CsCr5Te8 (C2/m, #12) / r2SCAN / density: 5.94 g/cm³ / energy above competing phases: -15 meV/atom / cohesive energy: 3.18 eV/atom / states at Fermi level: 0.19 per eV per atom
BaCO3 (R3m, #160), +1.5% uniaxial deformation along [0001] / PBE+D3(BJ) / volume: 15.3 Å³ per atom [measured: unstrained BaCO3 (Pnma): volume = 15.23 Å³/atom (298 K, diffraction)]
α-BeSO4 / PBE0@PBE / calculated band gap: 9.85 eV
Zr2CoGe2 (C2/m, #12) / r2SCAN / density: 7.60 g/cm³ / cohesive energy: 5.53 eV/atom
Ca2AsCl (R-3m, #166) / r2SCAN+rVV10 / volume: 26.1 Å³ per atom
Sc2CF2 (R-3m, #166) / r2SCAN+rVV10 / volume: 13.0 Å³ per atom
Ta2MoS6 (P3m1, #156) / rev-vdW-DF2 / density: 6.39 g/cm³ / energy above competing phases: 34 meV/atom / states at Fermi level: 0.32 per eV per atom
half-Heusler ScNiSb, +1.2% uniaxial deformation along [001] / LDA / energy relative to the unstrained cell: 1.592 meV/atom / uniaxial stress, positive in tension: 2.359 GPa
B1 NaI, under an applied pressure of 2 GPa / PBEsol / bulk modulus: 27 GPa [measured: NaI (Fm-3m) at ambient pressure: bulk modulus = 16.1 GPa (295 K, average of room-temperature measurements in Landolt-Börnstein)]
Rh2IrPt (P-6m2, #187) / r2SCAN / density: 17.26 g/cm³ / energy above competing phases: 26 meV/atom / cohesive energy: 5.92 eV/atom / states at Fermi level: 1.35 per eV per atom
CaAlTcO6 (F-43m, #216) / r2SCAN / energy of formation: -2.29 eV per atom
FeTaV2O8 (P2/m, #10), double counting: following, kelvin: 600 / PBEsol+DMFT at 600 K / magnetic ions' share of the states at the poorer edge of that gap: 77 %
NaGdSSe (R3m, #160), -1.5% biaxial strain parallel to (0001) / PBEsol / largest spin moment on one atom: 6.775 μB / energy relative to the unstrained cell: 3.716 meV/atom / mean in-plane stress, positive in tension: -1.610 GPa
Tl2MoSe4 (I-42m, #121) / r2SCAN / hole mass in the heaviest direction: 1.41 mₑ / holes' distance to the next band at their edge: 0.00 eV / electrons' least distance to the next band, among the states near their edge: 0.11 eV / holes' least distance to the next band, among the states near their edge: 0.00 eV / mean mass of the heavier carrier: 1.24 mₑ
MgCu2-type SrAl2 (Fd-3m, #227) / PET-OMAD-S (machine-learned potential) (remark: without LO-TO splitting) / top optical phonon: 286 cm⁻¹
hcp Sc (P6_3/mmc, #194) / PBE / density of states within about 0.2 eV of the Fermi level: 1.917 states/eV per atom / mean Fermi velocity: 2.438 10⁵ m/s
Ba2HfZrO6 (Fm-3m, #225) / r2SCAN / electronic permittivity by r2SCAN: 4.41
Cs4Sb2O5 (Cm, #8) / HSE06 / calculated band gap: 3.81 eV
NiAs-type SnCu (P6_3/mmc, #194), under uniaxial strain of +1% in the [0001] direction, other dimensions fixed / LDA / lowest optical phonon at the zone centre (negative if imaginary): 123.0 cm⁻¹
LiGeBO4 (I-4, #82) / PBE / density: 3.54 g/cm³ / energy above competing phases: -21 meV/atom / cohesive energy: 5.52 eV/atom
CaInSn2 (P4/mmm, #123) / r2SCAN / energy of formation: -0.38 eV per atom
In3Se2S, sheet / r2SCAN+D4 (remark: doubtful) / electron affinity: 4.42 eV
La2UO6 (C2/m, #12) / r2SCAN / volume: 14.2 Å³ per atom
rock-salt TiN (Fm-3m, #225), under an applied pressure of 1.5 GPa / MEAM (force field) / volume: 9.5 Å³ per atom [measured: TiN (Fm-3m) at ambient pressure: volume = 9.51 Å³/atom (diffraction)]
Cu4NbS4Cl (Ima2) / HSE06 / calculated band gap: 1.62 eV
SbOCl (C2/m) / the Bethe-Salpeter equation (on r2SCAN's bands) / binding energy of the lowest singlet exciton by the Bethe-Salpeter equation: 0.337 eV / height of the first bright exciton above the lowest singlet: 0.000 meV / separation of the lowest singlet from the first that isn't dark: 0.000 meV
Ta2VO6 (P4_2/mnm, #136) / r2SCAN+rVV10 / largest atomic moment: 2.04 μB
Na2Te (Fm-3m, #225), -2.4% biaxial strain parallel to (001) / PBEsol / hole mass (harmonic mean over directions): 0.608 m_e / energy relative to the unstrained cell: 5.369 meV/atom / mean in-plane stress, positive in tension: -0.942 GPa
BaLa2ZrO6 (P2_1/c, #14), (001) surface, d_slab = 9.0 Å / HSE06@PBE / calculated smallest direct gap: 3.999 eV
KYSe2 (R-3m), on the lattice of KYS2 / r2SCAN / mean electron mass: 0.46 electron masses
SrAl2S4 (I-4) / PBE / energy of formation: -1.43 eV per atom
ZrSiO4 (P2, #3) / HSE06@PBE / calculated smallest direct gap: 6.721 eV